Compound & Symmetry & Case & Method & Remark & Result & measured \\
\hline
LiCaMg3B3N6 & R-3m & - & rev-vdW-DF2 & doubtful: it includes the strain energy of another functional's geometry & formation energy referenced to the Im-3m phases of LiCa4B3N6 and LiMg4B3N6 -27.34 meV/atom & - \\
rock-salt TiC & Fm-3m & species: O2 & DFT (r2SCAN) & - & energy released on O2 uptake 8.71 eV per molecule; relative mass taken up as O2 in the first step 4.5 % & - \\
NaB2F7 & C2 & - & DFT (PBE) & - & magnetic moment per atom 0.00 Bohr magnetons per atom & - \\
NaNiInF6 & P312 & - & r2SCAN+U & - & mass per unit volume 4.27 g/cm³; formation energy with respect to competing phases 20 meV/atom & - \\
Zr2NbCN2 & P-3m1 & - & DFT (r2SCAN) & - & mass per unit volume 7.334 g/cm³; average nearest-neighbor distance 2.272 Å; lattice constant a 3.237 Å; c 7.871 Å; mean distance d_avg of the 6 nearest atoms from the Nb site 2.239 Å & - \\
AlH3 & R-3c & +2% biaxial strain in the (10-10) plane, other dimensions held & DFT (PBEsol) & - & average nearest-neighbor distance 1.729 Å; shortest Al–neighbor distance in the first coordination shell 1.725 Å; maximum distance from Al to its first-shell neighbors 1.736 Å & - \\
SrPt4Ge4 & I4/m & - & DFT (r2SCAN) & - & mass per unit volume 10.84 g/cm³; cohesive energy per atom 5.00 eV atom⁻¹; DOS at E_F 0.266 per eV per atom & - \\
Na3La3Mo20S46 & P1 & compare: mixture & PBEsol against the same mixture & - & E(compound) − E(competing-phase mixture) in PBEsol 31 meV/atom & - \\
AgPt & P-3m1 & on the lattice of AgAl & DFT (PBEsol) & - & average nearest-neighbor distance 2.778 Å; mean distance d_avg of the 12 nearest atoms from the Pt site 2.841 Å & - \\
AcAsO4 & I4_1/a & - & DFT (r2SCAN) & - & electronic contribution to the dielectric constant from r2SCAN 3.51 & - \\
ZrOsBe & Pnma & - & DFT (PBEsol) & - & mean atomic volume 14.3 Å³ per atom & - \\
TiFe3 & Pm-3m & - & DFT (r2SCAN) & - & mean atomic volume 12.6 Å³ per atom & - \\
KBS2O8 & P4/ncc & - & DFT (r2SCAN) & - & calculated minimum direct band gap 7.30 eV & - \\
CsAu3 & R-3m & interstitial O & DFT (r2SCAN) & - & E_b of one added O atom 1.13 eV; effective volume of one added oxygen atom 14.5 Å³; total magnetic moment of the cell with one extra O atom relative to the pristine cell 0.00 μB & - \\
Ta2NbCl7 & I4/mmm & - & DD-r2SCANH with spin-orbit coupling & - & E_g^dir − E_g (DD-r2SCANH) 0.00 eV & - \\
BaAl2Si2O8 & C2/c & - & hybrid DFT (HSE06) & without LO-TO splitting & top zone-centre optical mode 1106 cm-1 & - \\
ordered Hf0.75Zr0.25SSe & Pm & sheet, 2 layers & PET-MAD-S 1.6+D3(BJ) (machine-learned potential) & - & cleavage energy 0.34 J/m² & - \\
SrPbMo2O8 & I-4 & - & DFT (r2SCAN) & - & calculated E_gap 3.12 eV & - \\
Bi2Te2S & C2/m & - & r2SCAN+rVV10 & - & mass per unit volume 7.29 g/cm³; cohesive energy per atom 2.95 eV atom⁻¹ & Bi2Te2S (tetradymite, R-3m): density = 7.237 g/cm³ (natural mineral) \\
Sr2Ge & Fm-3m & - & r2SCAN+rVV10 & - & largest principal effective mass of holes 1.52 m₀; vertical energy spacing from the valence band edge to the next band below 0.00 eV; smallest vertical gap to the next band up among states near the conduction band edge 1.39 eV; minimum splitting between the top two valence bands near the VBM 0.00 eV; maximum electron or hole effective mass over all directions 1.52 m₀ & - \\
RbKGe2I6 & R3 & - & at 0 K, r2SCAN & - & maximum clamped Pockels coefficient r^S 41.04 pm/V; max. n³r^S 424.5 pm/V; maximum clamped electro-optic figure of merit n³r/ε (ε along the field) 42.60 pm/V & - \\
PbSiAs2 & R3m & +1.5% biaxial strain in the (0001) plane & PBE+D3(BJ) & - & ε_zz (z normal to the (0001) plane) -0.218 % & - \\
B2CTe & - & sheet, two layers, parallel, B over B & DFT (LDA) & - & DOS near E_F (about ±0.2 eV) 0.325 states/eV per atom & - \\
CsHf3Sb5 & P6/mmm & - & the learned potential PET-MAD, at its own relaxed structure and not DFT's & - & MLFF-relaxed volume 33.30 Å³ per atom; MLIP formation energy of the MLIP-relaxed structure -0.378 eV atom⁻¹; ML-predicted energy above hull at the ML-relaxed geometry 192 meV/atom & - \\
KAuF4 & I4/mcm & - & DFT (r2SCAN) & - & formation enthalpy -1.97 eV atom⁻¹ & - \\
CuAl6 & R-3 & - & DFT (PBEsol) & - & basal-plane ρ_e-ph at 300 K 5.569 μΩ cm; c-axis resistivity due to electron-phonon scattering at 300 K 5.631 μΩ cm; electron-phonon coupling strength λ 0.472; electron mean free path (EMFP) at 300 K 13.04 nm & - \\
wolframite-type MgWO4 & - & - & r2SCAN+U & - & formation enthalpy -2.60 eV atom⁻¹ & formation enthalpy = -345.2 kcal/mol (298 K) \\
O3-NaRhO2 & - & -4.5% biaxial strain in the (0001) plane, other dimensions held & HSE06@PBE & - & calculated E_gap 3.34 eV & unstrained NaRhO2 (R-3m): band gap = 1.8 eV (298 K, UV-vis diffuse reflectance) \\
LaRuGeSi & Cmcm & - & PET-OMat & - & temperature derivative of pressure at constant volume and 300 K from a machine-learned interatomic potential 2.97 MPa/K & - \\
wurtzite InAs & - & - & DFT (PBE) & doubtful: it includes the strain energy of another functional's geometry & formation enthalpy -0.23 eV atom⁻¹ & InAs (F-43m): formation enthalpy = -58.6 kJ/mol, or -0.304 eV/atom (298 K) \\
Nb3CN & R3m & - & PET-OMat-S (machine-learned potential) & - & compression modulus 239 GPa & - \\
K2Ra2V3F12 & P3m1 & - & r2SCAN+U & - & mass per unit volume 5.21 g/cm³; formation energy with respect to competing phases 43 meV/atom & - \\